Calculated properties

α-Al2O3 [No. 167], Ca–C complex (Ca_Al–C_Al) by HSE06 hybrid DFT => (-2/-3) thermodynamic transition level above the valence band edge 6.32 eV, (-2/-3) thermodynamic transition level below the conduction band edge 1.79 eV
CaNb2Ru3 [No. 123], W substitutional on Nb, 1 of 8 replaced by r2SCAN meta-GGA => lattice constant a 3.175 Å, cell length c 10.24 Å, avg. dopant–NN distance (8 neighbors) 2.676 Å, ΔV_atom/V_atom -0.100 %
Na2TlVBr6 [P1] by r²SCAN+U+rVV10 => calculated energy band gap 1.18 eV
RbSr2GdSn12O16 [No. 143] by r²SCANh => calculated min. direct gap 2.65 eV, ρ 5.78 g/cm³, E_compound − E_competing phases 89 meV/atom
Cu2In2SeS3 [C2] by r²SCAN+SOC (remark: The undoped crystal's own electrons and holes change the coefficient by 10 μV/K or more up to 10¹⁹ per cm³ at 600 K and up to 10²⁰ at 900 K, and the second set's often at heavier doping and lower temperature too. Those values, of which some even have their sign reversed, hang on the gap, and on giving electrons and holes the same relaxation time. r2SCAN usually makes a gap too narrow. HSE06 gives these bands a gap of 1.09 eV) => equilibrium electron-hole pair density of the undoped crystal at room temperature 1.9e+16 cm⁻³, equilibrium electron-hole pair density of the undoped crystal at 600 K 1.1e+18 cm⁻³, equilibrium electron-hole pair density of the undoped crystal at 900 K 5.7e+18 cm⁻³
Mg2MnWN4 [No. 156] by r2SCAN meta-GGA => maximum local magnetic moment 2.54 μ_B, saturation magnetisation μ_0M_s 0.00 T, abs(P(EF)) 0.00 %, energy of the lowest non-ferromagnetic order relative to the ferromagnetic state -33 meV per magnetic atom
Sr2NbO4 [No. 139] by r²SCAN, from the optical spectrum => plasma frequency of the conduction electrons 2.97 eV
perovskite-type YRh3B [Pm-3m] by r2SCAN meta-GGA => Fermi-level DOS projected onto Y 4d orbitals (per eV per Y atom) 0.066, Fermi-level DOS projected onto Rh 4d orbitals (per eV per Rh atom) 0.93, Fermi-level DOS projected onto B 2p orbitals (per eV per B atom) 0.024
PrMgNi4H4 [No. 31] by r2SCAN meta-GGA => average net Bader charge per Pr atom 1.57 e, average net Bader charge per Mg atom 1.58 e, average net Bader charge per Ni atom -0.32 e, average net Bader charge per H atom -0.47 e
Mg2Cd4Se5Te [No. 156], Al substitutional on Mg (next to 3 Se and 1 Te), 1 of 8 replaced by PET-MAD-S 1.6 (machine-learned potential) => ΔE_sub 1.44 eV
Sr8Zn4Ta3SbO20F4 [P1] by a hybrid's calculation of manganese's light (HSE06 ΔSCF on r²SCAN+U's structure, scaled to measurement) => Eem(Mn²⁺) 1.67 eV
Y3SnB [No. 221] by r2SCAN meta-GGA => number of 4d electrons per yttrium atom in filled states 1.9, normalized first moment of the occupied Y 4d projected density of states about EF -1.77 eV, number of 5s electrons per tin atom in filled states 1.4, normalized first moment of the occupied Sn 5s projected density of states about EF -7.14 eV, number of 5p electrons per tin atom in filled states 3.3, normalized first moment of the occupied Sn 5p projected density of states about EF -1.85 eV